Crystal, Space group, Case, Theory, Remark, Result, experimental value
GaAl2P3, P3m1, -, PET-MAD-S 1.6 (machine-learned potential), -, volume 20 Å³/atom, -
NpPtBi, F-43m, -, r²SCAN, -, volume 26 Å³/atom, -
K2NbO3(OH), Pc, -, PBE0, -, theoretical least direct gap 5.39 eV; density 3.49 g/cm³, -
half-Heusler YNiBi, -, +1.5% biaxial strain in the (001) plane, GW (G0W0@PBE), -, theoretical smallest direct gap 0.790 eV, -
V5OF8, Immm, -, r2SCAN+U, -, energy of formation -2.8 eV/atom, -
CsCdAs, P63/mmc, element: Cs, "PBEsol, harmonic", -, root-mean-square displacement of Cs along one axis at 298 K by PBEsol 0.165 Å, -
SrTiF4, I4_1/amd, -, r2SCAN+U, -, theoretical band gap 2.4 eV, -
δ-HAlO2, Pmn2_1, -, MACE-MPA-0 (machine-learned potential), -, volume 7 Å³/atom, volume = 7.05 Å³/atom (diffraction)
RbAuF4, P4/mbm, -, r²SCAN, -, density 5.24 g/cm³; energy above competing phases -98 meV/atom; cohesive energy 3.23 eV/atom, "RbAuF4 (KBrF4 type, I4/mcm): density = 5.25 g/cm³ (powder, X-ray density)"
Li9Mn2P4Cl, I4/m, "double counting: following, kelvin: 600", "PBEsol+DMFT at 600 K, paramagnetic", -, paramagnet's gap by DMFT 1.7 eV; paramagnet's largest lasting local moment along one axis by DMFT 4.6 μB; largest instantaneous local moment along one axis by DMFT 4.68 μB, -
SrHg2Tl, Fm-3m, -, r²SCAN, -, volume 28 Å³/atom, -
Rb3HfBi3, Cm, -, GGA-PBE, -, energy of formation -0.2 eV/atom, -
KLiTe, P4/nmm, -, HSE03, -, theoretical smallest direct gap 3.006 eV, -
BeNi3S4, P-4m2, -, r²SCAN, the magnetic order is undecided, net moment 0.0 μB/atom, -
NaAl5Ge, P4/nmm, -, r2SCAN+rVV10, -, "spin polarisation of the current, negative for the minority spin 0.0 %; root-mean-square Fermi velocity 9.94 10⁵ m/s; lowest plasma frequency of any direction 1.05 eV; resistivity times mean free path 12.8 10⁻¹⁶ Ω m²; resistivity times mean free path, along the best axis 8.6 10⁻¹⁶ Ω m²; resistivity times mean free path, along the worst axis 354.7 10⁻¹⁶ Ω m²", -
TaO(AsO4), P4/n, -, r²SCAN, -, energy of formation -2.2 eV/atom, -
LiGaSi, F-43m, on the lattice of LiAlSi, GGA-PBEsol, -, mean distance to the nearest neighbour 2.555 Å; mean distance from the Ga site to its 4 nearest neighbours 2.555 Å, -
double perovskite La2MgTiO6, -, -, r2SCANh, -, net moment 0.0 μB/atom, -
(100)-oriented Zn5S4Se surface, Imm2, 5.7 Å film, r²SCAN, -, surface energy 0.6 J/m2, -
NaPbLaI3Br3, P3, -, GGA-PBE, -, density 4.47 g/cm³; energy above competing phases 61 meV/atom; cohesive energy 3.16 eV/atom, -
BAlN2, P3m1, -, PET-OMAD-S (machine-learned potential), -, volume 8 Å³/atom, -
Li2GeO3, Cc, -, r²SCAN, -, static permittivity 7, Li2GeO3 (Cmc21): static permittivity = 9.5
In4P2AsSb, P-4m2, at 6 GPa, GGA-PBEsol, -, lowest optical phonon at the zone centre (negative if imaginary) 26.00 cm⁻¹, -
NaAgTe, P4/nmm, -, HSEsol, -, theoretical band gap 1.2 eV, -
BaP2O6, Pna2_1, -, r²SCAN, -, volume 14 Å³/atom, BaP2O6 (P212121): volume = 14.08 Å³/atom (diffraction)
RbCdScTe3, R3m, -, r²SCAN, -, net moment 0.0 μB/atom, -
dolomite-type CdMgC2O6, R-3, -, GGA-PBEsol, -, elastic constant C33 121.3 GPa; elastic constant C44 42.21 GPa; Poisson's ratio (Hill average) 0.304; longitudinal speed of sound in a polycrystal 6.502 km/s; transverse speed of sound in a polycrystal 3.453 km/s; elastic Debye temperature 528.0 K, -
K2PtF4, I4/mmm, -, MACE-MPA-0 (machine-learned potential), -, lowest optical phonon at the zone centre (negative if imaginary) 19.68 cm⁻¹, -
Na4GaS3, I-4, -, r²SCAN, -, net moment 0.0 μB/atom, -
MgZnO2, R3m, "+1.5% biaxial strain in the (0001) plane, other dimensions held", PBE+D3, -, "energy relative to the unstrained cell 4.574 meV/atom; mean in-plane stress, positive in tension 4.200 GPa", -
TaMoCN, P3m1, -, BLYP, -, energy of formation -0.4 eV/atom, -
graphite (C), P6_3/mmc, "freestanding sheet, 1 layer", DFT-LDA, -, cleavage energy 0.1 J/m2, -